Simulation summary

Be3Co4Ta (P4/mmm) / DFT-r2SCAN / D_calc: 9.21 g/cm^3 / signed distance to the hull of all other phases (positive above): 9 meV per atom / cohesive energy: 4.98 eV per atom / density of states at the Fermi level: 0.27 per eV per atom
Ti2ReIr (Fm-3m) / DFT-r2SCAN / D_calc: 13.30 g/cm^3 / signed distance to the hull of all other phases (positive above): -98 meV per atom / cohesive energy: 6.85 eV per atom / density of states at the Fermi level: 0.18 per eV per atom
LiTaCoIn (F-43m) / r2SCAN+rVV10 / D_calc: 10.64 g/cm^3 / signed distance to the hull of all other phases (positive above): 200 meV per atom / cohesive energy: 4.48 eV per atom
defect chalcopyrite cadmium gallium selenide (I-4) / r2SCAN+rVV10 / D_calc: 5.28 g/cm^3 / signed distance to the hull of all other phases (positive above): -18 meV per atom / cohesive energy: 3.33 eV per atom [measured: density = 5.32 g/cm³ (defect chalcopyrite)]
Mo3Ta3N4 (Amm2) / DFT-r2SCAN / D_calc: 12.72 g/cm^3 / signed distance to the hull of all other phases (positive above): 57 meV per atom / cohesive energy: 6.86 eV per atom / density of states at the Fermi level: 0.27 per eV per atom
La4SbO3SeF (P2) / DFT-r2SCAN / D_calc: 6.37 g/cm^3 / signed distance to the hull of all other phases (positive above): 31 meV per atom / cohesive energy: 6.24 eV per atom
Pt9Mn2Sb (P4/mmm) / DFT-r2SCAN / D_calc: 17.71 g/cm^3 / signed distance to the hull of all other phases (positive above): 32 meV per atom / cohesive energy: 5.42 eV per atom / density of states at the Fermi level: 0.71 per eV per atom
glassy Ge34Se66 / r2SCAN+rVV10 (remark: a learned potential made the glass) / material density: 4.195 g/cm^3 / E: 16.206 GPa / mean coordination: 2.667 / bond length averaged over all bonds: 2.380 angstrom / formation energy E_f: -0.193 eV per atom
(Gd0.625La0.375)2Sn2O7 (Fd-3m), random substitutional alloy / DFT-r2SCAN / D_calc: 7.31 g/cm^3 / relative excess volume V^E/V_Vegard: 0.0 %
Ag5TeO6 (C2/m) / DFT-r2SCAN (remark: elastically unstable) / D_calc: 7.79 g/cm^3
Nd2NCl2 (P-3m1) / r2SCAN+rVV10 / D_calc: 5.44 g/cm^3 / signed distance to the hull of all other phases (positive above): 43 meV per atom / density of states at the Fermi level: 0.26 per eV per atom
sodium disulfate (P-1) / DFT-r2SCAN / D_calc: 2.64 g/cm^3 / signed distance to the hull of all other phases (positive above): -89 meV per atom / cohesive energy: 4.29 eV per atom [measured: density = 2.658 g/cm³ (298 K)]
K2SnTe3 (Cmcm) / DFT-r2SCAN / D_calc: 3.88 g/cm^3 / signed distance to the hull of all other phases (positive above): 125 meV per atom / cohesive energy: 2.67 eV per atom / density of states at the Fermi level: 0.19 per eV per atom
Sc3SiS2 (Immm) / r2SCAN+rVV10 / D_calc: 3.39 g/cm^3 / signed distance to the hull of all other phases (positive above): 12 meV per atom / cohesive energy: 5.67 eV per atom / density of states at the Fermi level: 0.28 per eV per atom
amorphous Fe56P24B20 / DFT-r2SCAN (remark: a learned potential made the glass) / material density: 6.349 g/cm^3 / mean coordination: 10.415 / bond length averaged over all bonds: 2.393 angstrom / formation energy E_f: -0.067 eV per atom
Sn2Ir11RhSc2B2 (Pmm2) / DFT-r2SCAN / D_calc: 16.42 g/cm^3 / signed distance to the hull of all other phases (positive above): 42 meV per atom / cohesive energy: 6.65 eV per atom / density of states at the Fermi level: 0.33 per eV per atom
glassy AlSiBOxNy (Al:Si:B = 67:26:7, O:N = 52:48) / r2SCAN+rVV10 (remark: a learned potential made the glass) / material density: 2.968 g/cm^3 / E: 174.532 GPa / average cation coordination number: 4.129 / bond length averaged over all bonds: 1.793 angstrom / formation energy E_f: -2.137 eV per atom
Pd6NiMg5 (Immm) / DFT-r2SCAN (remark: elastically unstable) / D_calc: 7.51 g/cm^3
cubic La2O3 (Ia-3) / DFT-r2SCAN / D_calc: 5.87 g/cm^3 / signed distance to the hull of all other phases (positive above): -443 meV per atom / cohesive energy: 6.96 eV per atom [measured: density = 5.898 g/cm³ (cubic); La2O3 (P-3m1): cohesive energy = 7.03 eV per atom (with the zero-point motion left in, extrapolated to 0 K, from enthalpies of formation and atomisation)]
FeV2O6 (C2/c) / r2SCAN+U / D_calc: 3.43 g/cm^3 / signed distance to the hull of all other phases (positive above): 15 meV per atom
TaAl5La3O14 (C2) / DFT-r2SCAN / D_calc: 5.43 g/cm^3 / signed distance to the hull of all other phases (positive above): 74 meV per atom / cohesive energy: 6.76 eV per atom
BaZnF4 (Cmc21) / r2SCAN+rVV10 / D_calc: 5.32 g/cm^3 / signed distance to the hull of all other phases (positive above): 6 meV per atom / cohesive energy: 4.67 eV per atom
RbTaTeO6 (Imma) / DFT-r2SCAN / D_calc: 5.99 g/cm^3 / signed distance to the hull of all other phases (positive above): -80 meV per atom / cohesive energy: 5.26 eV per atom
KIO3 (R3c) / DFT-r2SCAN / D_calc: 4.00 g/cm^3 [measured: KIO3 (monoclinic): density = 3.93 g/cm³ (305 K)]
(NH4)3Ga2(PO4)3 (C2/c) / DFT-r2SCAN / D_calc: 2.74 g/cm^3 [measured: (NH4)3Ga2(PO4)3 (monoclinic): density = 2.732 g/cm³ (calculated from X-ray cell)]
Cd4Te2SeS (I-42m) / r2SCAN+rVV10 / D_calc: 5.56 g/cm^3 / signed distance to the hull of all other phases (positive above): 26 meV per atom / cohesive energy: 2.62 eV per atom
amorphous Ga28Sb12Se60 / r2SCAN+rVV10 (remark: a learned potential made the glass) / material density: 4.874 g/cm^3 / E: 29.892 GPa / mean coordination: 3.027 / bond length averaged over all bonds: 2.496 angstrom / formation energy E_f: -0.479 eV per atom